crystal  symmetry  theory  volume [Å³ per atom]  observed
Cu2CdSiTe2Se2  C2  r2SCAN+rVV10  24.7  -
Ag4AsSe5  I4  r²SCAN  20.9  -
YLu2Ag3  P4/mmm  r²SCAN  22.7  -
lead(II) metasilicate  Amm2  PET-MAD-S 1.6+D3(BJ) (machine-learned potential)  12.6  PbSiO3 (P2/c): volume = 14.79 Å³/atom (diffraction)
Hf3Si2  P4/mbm  MS2  17.6  -
Mg5Ta3N8  R-3m  r²SCAN  10.4  -
ordered Rb0.6Li0.4I  Immm  PBEsol  36.9  -
La8Sc2Sb2SeS3  C2/m  HISS  30.0  -